How well do first-principles methods describe Li2C2 (Immm)?

Density: calculated: r2SCAN 1.35 g/cm³; PBE 1.339 g/cm³; HSE06 1.36 g/cm³; r2SCAN+rVV10 1.36 g/cm³; PBEsol 1.381 g/cm³ | experiment: 1.3 g/cm³ (orthorhombic); 1.31 g/cm³ (orthorhombic, X-ray)
Highest zone-center phonon (calculated without LO-TO splitting): calculated: PBEsol 1887 cm⁻¹; PBE+D3 1888 cm⁻¹; PBE 1882 cm⁻¹; MACE-MPA-0 (machine-learned potential) 1764 cm⁻¹; PBE+D3(BJ) 1872 cm⁻¹; r2SCAN 1930 cm⁻¹ | experiment: 1872 cm⁻¹ (powder, Raman at room temperature)
Volume: calculated: r2SCAN+D3(BJ) 11.37 Å³/atom; MACE-MPA-0+D3(BJ) (machine-learned potential) 11.27 Å³/atom; r2SCAN+rVV10 11.53 Å³/atom; WC 11.5 Å³/atom; HSE06 11.61 Å³/atom; PBEsol 11.39 Å³/atom; LDA 10.92 Å³/atom; r2SCAN 11.66 Å³/atom; MS1 11.49 Å³/atom; PBEsol+D3(BJ) 10.91 Å³/atom; PBE 11.76 Å³/atom; PET-OMat-S+D3(BJ) (machine-learned potential) 11.08 Å³/atom; CHGNet 0.3.0+D3(BJ) (machine-learned potential) 11.73 Å³/atom; CHGNet 0.3.0 (machine-learned potential) 12.56 Å³/atom | experiment: 11.99 Å³/atom (diffraction)
Bulk modulus: calculated: r2SCAN 44 GPa; PBE 42 GPa; r2SCAN+rVV10 45 GPa; PBEsol 44.18 GPa | experiment: 39 GPa (powder, synchrotron XRD in a diamond anvil cell)
Formation energy: calculated: r2SCAN -0.078 eV/atom; WC 0.107 eV/atom; RPA@r2SCAN -0.158 eV/atom; PBEsol 0.053 eV/atom; r2SCAN+rVV10 -0.067 eV/atom; PBE 0.001 eV/atom; HSE06 -0.008 eV/atom; MACE-MPA-0 (machine-learned potential) -0.057 eV/atom; MS1 -0.093 eV/atom; the RPA on formation and cohesion (on r2SCAN's orbitals) -0.17 eV/atom; PET-OMat-S (machine-learned potential) -0.063 eV/atom | experiment: -59 kJ/mol, or -0.153 eV/atom (formation enthalpy); -14.2 kcal/mol, or -0.154 eV/atom (formation enthalpy, orthorhombic); -13.9 kcal/mol, or -0.151 eV/atom (formation enthalpy)
Heat capacity at 300 K: calculated: r2SCAN+rVV10, quasi-harmonic to first order, at constant pressure, with the electrons' part, if any 77.2 J/(K mol Li2C2) | experiment: 17 cal/(mol K) (heat capacity)